Simulation summary

[DFT-r2SCAN] Nb4CoGe (space group I422, #97): maximum atomic magnetic moment μ_max = 1.04 Bohr magnetons, μ_0M = 0.00 T, absolute spin polarisation at the Fermi level = 0.0 %, ferromagnetic stabilization energy relative to the lowest competing magnetic order = -45.5 meV per magnetic atom
[PET-OMAD-S (machine-learned potential)] TlBiS2 (space group R-3m, #166), at a pressure of 4 GPa: atomic volume = 24 Å3/atom [expt.: TlBiS2 (R-3m) at ambient pressure: volume 26.59 Å³/atom (295 K, diffraction)]
[DFT-r2SCAN] Li7Pd4Ga5 (space group P-43m): net magnetization = 0.0 μB per atom
[DFT-PBE] VF3 (space group R-3c, #167): formation enthalpy = -2.9 eV per atom [expt.: formation enthalpy -319 kcal/mol, or -3.46 eV/atom (298 K)]
[PET-OMat-S (machine-learned potential)] NaZnGe (space group P4/nmm): formation enthalpy = -0.1 eV per atom
[DFT-PBEsol] ReSTe (space group F-43m) (remark: doubtful: the gap is so narrow that the bands may be crossed or inverted): calculated minimum direct energy gap = 0.695 eV
[rev-vdW-DF2] Th2SiI2 (space group P-3m1, #164): D_calc = 7.24 g/cm³, density of states at the Fermi energy = 0.40 per eV per atom
[HSE06+D3] TaS2I2 (space group P-1): calculated VBM–CBM gap = 2.1 eV
[DFT (LDA)] KO3Br (space group R3m), +3.6% biaxial strain in the (0001) plane: calculated VBM–CBM gap = 3.8 eV
[DFT-r2SCAN] Li2Gd3Mg13Ru2 (space group P4/mmm, #123): formation enthalpy = -0.1 eV per atom
[VASP (PBEsol with hybrid band edges)] GaSe, doped with 10^17.5 cm⁻³ Mg, grown at 600 °C with anion share 1: log₁₀ of the hole density in cm⁻³ = 14.68, log10 of the compensating charge density in e/cm³ = 17.25, log10 of the solubility limit in cm⁻³ = 15.69
[rev-vdW-DF2] Cd3SO6 (space group P21/m) (remark: doubtful: the gap is so narrow that the bands may be inverted): m_e* = 0.26 m0
[rev-vdW-DF2] TaWSi4 (space group Cmmm, #65): atomic volume = 14 Å3/atom
[r2SCAN+U] Li2FeO3 (space group Fddd, #70): D_calc = 3.84 g/cm³, energy relative to competing phases = 8 meV/atom
[r2SCAN+rVV10] BiSbS3 (space group Pnma, #62): D_calc = 5.72 g/cm³, energy relative to competing phases = 2 meV/atom, cohesive energy = 3.30 eV per atom
[DFT-r2SCAN] KBPO4F (space group Cc, #9): D_calc = 2.64 g/cm³, energy relative to competing phases = -38 meV/atom, cohesive energy = 5.50 eV per atom
[DFT-r2SCAN] CeThO4 (space group I41/amd, #141): D_calc = 8.60 g/cm³, energy relative to competing phases = 8 meV/atom, cohesive energy = 7.49 eV per atom
[DFT-HSE06] Rb2BaBeI6 (space group Cmc21, #36): calculated min. direct gap = 4.71 eV
[PBE+D3(BJ)] rock-salt BaTe, uniaxial strain ∥ [001]: -0.75%: strain energy = 0.605 meV/atom, stress along the uniaxial loading direction (positive for tension) = -0.604 GPa
[DFT-PBEsol] W3Ta (space group P42/mmc, #131): atomic volume = 16 Å3/atom
[DFT-PBEsol] B2 YZn (remark: doubtful): λ_ep = 0.780
[rev-vdW-DF2] TlPb3Se3F (space group P3m1): calculated min. direct gap = 0.63 eV
[DFT-r2SCAN] filled skutterudite CeFe4P12: modulus of elasticity in shear = 145 GPa, Young's modulus E = 339 GPa
[DFT-r2SCAN] LiGd4RhSi4 (space group P21/m): D_calc = 6.84 g/cm³, energy relative to competing phases = 17 meV/atom, cohesive energy = 5.01 eV per atom, density of states at the Fermi energy = 0.38 per eV per atom
[isotropic Eliashberg theory in PBEsol] YScS2 (space group R-3m, #166): T_c (isotropic Migdal–Eliashberg) = 3.9 K
[DFT-PBE] Li5OBr3 (space group Pmm2): D_calc = 2.96 g/cm³, energy relative to competing phases = 72 meV/atom, cohesive energy = 3.29 eV per atom
[DFT-r2SCAN] K2Mg5AlPb2 (space group I4/mmm): net magnetization = 0.0 μB per atom
[DFT-r2SCAN] CsBi (space group P4/mmm): mean density of states in a window of roughly ±0.2 eV centred on E_F = 0.400 states/eV per atom, ⟨v_F⟩ = 9.452 10⁵ m/s, Hill shear modulus = 18.73 GPa, aggregate Young's modulus Y (VRH) = 43.90 GPa, C11 = 49.35 GPa, C12 = 0.57 GPa
[DFT-r2SCAN] KLiHg2As2 (space group P-3m1): atomic volume = 25 Å3/atom
[HSE06@PBE] Li8SiGeO8 (space group Amm2, #38), uniaxial strain ∥ [010]: +1.6%, transverse dimensions constant: calculated VBM–CBM gap = 6.4 eV
[PBE+D3(BJ)] c-BP, uniaxial strain ∥ [111]: -0.75%: strain energy = 0.895 meV/atom, stress along the uniaxial loading direction (positive for tension) = -3.215 GPa
[DFT (LDA)] TiAu2Al (space group Fm-3m, #225): mean density of states in a window of roughly ±0.2 eV centred on E_F = 0.561 states/eV per atom, ⟨v_F⟩ = 4.397 10⁵ m/s